formula; symmetry; theory; atomic volume [Å³ per atom]; experiment
HfPt2Se6; C2/m; r2SCAN+rVV10; 23.0; -
LaPd2In; P63/mmc; r2SCAN meta-GGA; 22.1; volume = 21.84 Å³/atom (293 K, diffraction)
TiNBr; R-3m; HSE06+D3(BJ); 15.4; TiNBr (Pmmn): volume = 18.26 Å³/atom (diffraction)
InAlPAs; P3m1; BLYP; 26.1; -